Calculated properties

Q: What does DFT (r2SCAN) give for NaLa2RuO6 (C2/m) (remark: not the ground state)?
A: The cell volume per atom is 13.2 Å^3/atom.
When NaLa2RuO6 (P21/c) is measured, the volume is 13.24 Å³/atom (diffraction).

Q: What does DFT (r2SCAN) give for NbMnIrGa (F-43m)?
A: The C_abs/V of a small sphere in water (400–700 nm) is 9.5 μm²/μm³ and the C_abs/V of a small sphere in water (700–1350 nm) is 4.9 μm²/μm³.

Q: What does DFT (r2SCAN) give for IrPtSn2 (Pmma)?
A: The Pt 5d projected DOS at the Fermi level (states/eV per Pt atom) is 0.21, the Ir 5d projected DOS at the Fermi level (states/eV per Ir atom) is 0.44, the Sn 5s projected DOS at the Fermi level (states/eV per Sn atom) is 0.051 and the Sn 5p projected DOS at the Fermi level (states/eV per Sn atom) is 0.30.

Task: estimate the DFT (r2SCAN) result for Hf4Sn2N3 (R-3m).
Answer: cell volume per atom 16.8 Å^3/atom

Task: estimate the r²SCAN+U result for triclinic NiV2O6.
Answer: electron effective mass m* 4.40 m_e

Task: estimate the N12-SX result for LiCaP (P6_3/mmc).
Answer: theoretical bandgap energy 1.86 eV

Q: What does B1WC give for Ac4SiGeI4 (P2/m) (+1.2% equibiaxial strain in (001))?
A: The theoretical bandgap energy is 1.03 eV.

Q: What does DFT (r2SCAN) give for YNi2Pt3 (P6/mmm)?
A: The interband ε2 at 0.5 eV is 66, the interband ε2 at 0.75 eV is 73, the interband ε2 at 1 eV is 51, the interband ε2 at 1.25 eV is 42, the interband ε2 at 1.5 eV is 31 and the interband ε2 at 2 eV is 19.